DFT results

manganese iron germanide Mn₂FeGe in P4/mmm; r²SCAN; states at the Fermi level per eV per atom of its element (Mn 3d): 0.54; states at the Fermi level per eV per atom of its element (Fe 3d): 0.73; states at the Fermi level per eV per atom of its element (Ge 4s): 0.033; states at the Fermi level per eV per atom of its element (Ge 4p): 0.30
PdPt₅Ag₂ intermetallic in Immm, +1.6% uniaxial strain along [001], other dimensions held; r²SCAN; lowest optical phonon at the zone centre (negative if imaginary): 69.36 cm⁻¹
Ni₂AuGa intermetallic in P4/mmm; WC; volume: 13.0 Å³ per atom
CaY₂Al₂ intermetallic in P4/mbm; r²SCAN; site moments (Ca): 0.13 μB; site moments (Y): 0.15 μB
MoAl in Pmma; HSE; density of states within about 0.2 eV of the Fermi level: 0.461 states/eV per atom; mean Fermi velocity: 5.553 10⁵ m/s
Co₂SiO₄ in Pnma; r2SCAN+U (remark: without LO-TO splitting); top optical phonon: 952 cm⁻¹ [experimental value: Co2SiO4 (Fd-3m): highest zone-centre phonon = 838 cm⁻¹ (Raman)]
cesium potassium zirconium sulfide CsKZrS₃ in C2/c, Ba_Cs center, in the growth that favours it most; r2SCAN+rVV10 with HSE06 band edges (remark: further charges may be stable); formation energy with Fermi level at valence band top (charge +1): -1.55 eV; formation energy with Fermi level at valence band top (charge 0): 0.70 eV
cesium calcium tin bromide Cs₂CaSnBr₆ in Fm3̄m; HSE; calculated least direct gap: 3.87 eV; calculated band gap with spin-orbit coupling: 3.78 eV; calculated least direct gap with spin-orbit coupling: 3.78 eV
C₁₃H₁₇Cl₂NO in P2₁; r2SCAN+rVV10 shifted to the HSE06 gap; refractive index at long wavelengths: 1.71; electronic permittivity: 2.91; refractive index at 589 nm: 1.73; birefringence at long wavelengths: 0.160; birefringence at 589 nm: 0.178; Abbe number: 34
FePd2 in I4/mmm; r²SCAN; mean interband ε2 from 800 to 2500 nm: 33
AlGa₂InAsP₃ in Cm; r²SCAN; volume: 22.2 Å³ per atom
strontium calcium zinc chloride SrCaZn₂Cl₈ in I4̄; GGA-PBEsol; lowest optical phonon at the zone centre (negative if imaginary): 60.06 cm⁻¹; mean electronic relative permittivity: 3.379; long-wavelength refractive index (mean over directions): 1.838; birefringence (extraordinary less ordinary index): -0.031